With HSE06, we obtain for rocksalt-derived Mg2NbN3 [C2/m] a calculated E_g (direct) of 2.23 eV, a density ρ of 4.92 g/cm³ and a formation energy ΔE_cp relative to the most competing phases of 18 meV per atom. With LDA, we obtain for KTaO3 [Pm-3m] a volume of 12.3 Å³ per atom. Experiment gives it a volume of 12.69 Å³/atom (298 K, diffraction). With WC, we obtain for antifluorite Mg2Ge [Fm-3m] (remark: doubtful: the gap is so narrow that the bands may be crossed or inverted) a calculated minimum direct band gap of 1.045 eV. Measurements on it find a smallest direct gap of 1.6 eV (fluorite, Γ15 to Γ1 transition, from optical spectra). With r²SCAN+rVV10, we obtain for BaSrPt(211) surface [F-43m] a γ_surf of 0.63 J/m^2. With PBEsol, we obtain for Ni2PdBe3 [P4/mmm] a density ρ of 7.37 g/cm³ and an electronic density of states at the Fermi level N(E_F) of 0.31 per eV per atom. With HSE06, we obtain for beta-Ga2O3 a volume of 10.5 Å³ per atom. As measured, Ga2O3 (C2/m) has a volume of 10.44 Å³/atom (273 K, diffraction). With PBE, we obtain for Cs2Ag2TiSe4 [P4_2/mcm] a net magnetization of 0.00 μB per atom. Calculations on Zr2Ru3Sb2 [R3m] (temperature: 300) with Boltzmann equation in PET-OMAD, on a structure that the potential relaxed and DFT didn't yield an average κ_L at room temperature (MLIP, BTE) of 9.91 W/m-K, a lattice thermal conductivity along the most conductive direction at room temperature from the Boltzmann transport equation with a machine-learned potential of 10.37 W/m-K, a lattice thermal conductivity along the least conductive direction at room temperature (BTE, machine-learned potential) of 8.97 W/m-K, a ratio of largest to smallest principal lattice thermal conductivity at room temperature from the phonon Boltzmann equation with a machine-learnt potential of 1.16, an average lattice thermal conductivity without isotope scattering at room temperature from the Boltzmann transport equation with a machine-learned interatomic potential of 10.65 W/m-K and an average phonon linewidth-to-frequency ratio at room temperature from the Boltzmann transport equation with a machine-learned interatomic potential of 0.5 %. With r²SCAN+rVV10, we obtain for ThOCl [R-3m] a volume of 21.9 Å³ per atom. With r2SCAN, we obtain for BaCu3Te3 [P4/nmm] a formation energy ΔE_cp relative to the most competing phases of 130 meV per atom and an electronic density of states at the Fermi level N(E_F) of 0.09 per eV per atom. With r2SCAN, we obtain for Mg2SiO4 [Fd-3m] a volume of 9.4 Å³ per atom. In experiments on it, the volume is 9.36 Å³/atom (diffraction). Calculations on CaIn2 [P6_3/mmc] with PBEsol yield a density of states N(E) averaged over approximately E_F ± 0.4 eV of 0.183 states/eV per atom. With r2SCAN, we obtain for NaCdBi [Pnma] a volume of 28.8 Å³ per atom. With PBE, we obtain for SrIn2S4 [Cccm] a density ρ of 3.93 g/cm³ and a cohesive energy (E_coh) of 3.69 eV per atom. Calculations on CaAg [P4/mmm] with PET-OMAD-S (machine-learned potential) yield a volume of 24.2 Å³ per atom. Experiment gives CaAg (Cmcm) a volume of 27.22 Å³/atom (diffraction). Calculations on Li5S2Cl [P3m1] with r2SCAN yield a calculated E_g (direct) of 4.34 eV. Calculations on Nb3W [Fm-3m] with PBE yield a volume of 17.4 Å³ per atom. Calculations on Li3Lu4AuO8 [Pm] with HSE06 yield a calculated E_g (direct) of 4.37 eV and a density ρ of 8.67 g/cm³. With PBE, we obtain for LiBa4Sb3O12 [Im-3m] a density ρ of 6.40 g/cm³, a formation energy ΔE_cp relative to the most competing phases of -20 meV per atom and a cohesive energy (E_coh) of 4.85 eV per atom. With LDA, we obtain for NaInF2 [R-3m] (remark: doubtful: it includes the strain energy of another functional's geometry) a ΔH_f of -2.27 eV per atom. Calculations on RaCuN [P4/mmm] with r²SCAN+rVV10 yield a density ρ of 7.88 g/cm³, a formation energy ΔE_cp relative to the most competing phases of 117 meV per atom, a cohesive energy (E_coh) of 3.81 eV per atom and an electronic density of states at the Fermi level N(E_F) of 0.30 per eV per atom. Calculations on PbMg2N2 [P-3m1] (on the lattice of CaMg2N2) with PBEsol (remark: without LO-TO splitting) yield a highest Γ-point phonon frequency of 519 1/cm. Calculations on AuSe [Fmmm] with vdW-DF-cx yield a volume of 23.1 Å³ per atom. Experiment gives AuSe (C2/m) a volume of 23.11 Å³/atom (diffraction). With PBE+D3(BJ), we obtain for P substituting for Se in WVS2Se2 [P-6m2] (1 in 8) a density of states N(E) averaged over approximately E_F ± 0.4 eV of 0.370 states/eV per atom, a spin polarization near E_F of 4.49 % and a maximum site-projected spin moment of 0.528 μB. With an independent-particle absorption spectrum (r²SCAN+rVV10, shifted to HSE06's gap), we obtain for CsBaAs [P4/nmm] an IPA optical dielectric constant of 6.38, a zero-frequency birefringence at the independent-particle level of 0.044, a long-wavelength refractive index (IPA) of 2.53, a spread in the absorption edge across light polarizations of 0.30 eV and a calculated energy of the absorption threshold above the fundamental gap of 0.34 eV. With r2SCAN, we obtain for K2S2O7 [C2/m] a calculated Kane energy at the minimum direct band gap of 0.00 eV. Calculations on B1 InN with r2SCAN yield a calculated VBM–CBM gap of 0.42 eV. Experiment gives InN (wurtzite, P63mc) a band gap of 0.69 eV (0 K). Calculations on GaBP2 [R3m] with PET-MAD-S 1.6 (machine-learned potential) yield a ΔH_f of -0.25 eV per atom. Calculations on Ga2AlN3 [I-4m2] with PBEsol yield a VRH shear modulus G of 109.2 GPa, a Young's modulus (Voigt–Reuss–Hill average) of 275.9 GPa, an elastic constant C11 of 376.1 GPa, an elastic constant C12 of 55.37 GPa and an elastic constant C13 of 152.6 GPa. With r2SCAN, we obtain for La2ZrS5 [Pbam] a calculated VBM–CBM gap of 0.53 eV. With r2SCAN, we obtain for Cr3Si-type Mo3Be a volume of 14.1 Å³ per atom. With r2SCAN, we obtain for Cs2SnBr4Cl2 [I4/mmm] (remark: doubtful) an orientationally averaged effective hole mass (harmonic average) of 1.184 mₑ.